First-principles data

| Crystal | Space group | System | lab value | Method | Remark | Result |
|---|---|---|---|---|---|---|
| NdPdScTe₃ | P2₁/m | - | - | r²SCAN+rVV10 | - | plasma frequency 0.71 eV; rms Fermi velocity 2.84 ×10⁵ m/s; resistivity times mean free path 296 ×10⁻¹⁶ Ω m²; lowest plasma frequency 0.39 eV; highest plasma frequency 0.83 eV; resistivity times mean free path along best axis 229 ×10⁻¹⁶ Ω m² |
| Ni₂In₂O₅ | P1̄ | - | - | r²SCAN+U | - | calculated band gap 1.4 eV |
| CaO₂ | Pna2₁ | - | - | r2SCAN meta-GGA | - | calculated band gap 4.2 eV |
| TeSO₄ | C2/c | under 4 GPa pressure | - | HSE06+D3 | - | lattice constant a 7.296 Å; lattice constant b 11.09 Å; lattice constant c 5.114 Å; density 3.921 g/cm³; mean distance to the nearest neighbour 1.667 Å; shortest distance from S to its first shell of neighbours 1.434 Å |
| VNi₂Pt₂ | C2/m | - | - | r2SCAN meta-GGA | - | Curie Weiss temperature 7.5 K |
| In₂GaBP₄ | Pmm2 | - | - | r2SCAN meta-GGA | without LO-TO splitting | highest zone-center phonon frequency 609 cm⁻¹ |
| Ag₂Te | P42₁2 | - | Ag2Te (P21/c): band gap 0.05 eV | HSE06 hybrid DFT | - | calculated band gap 0.1 eV |
| LiGa | Fd3̄m | hole-type charge carriers | - | HSE06 + SOC | - | highest power factor over relaxation time (300 K) 6.0 ×10¹⁰ W/(m K² s); highest power factor over relaxation time (600 K) 16 ×10¹⁰ W/(m K² s); highest power factor over relaxation time (900 K) 27 ×10¹⁰ W/(m K² s) |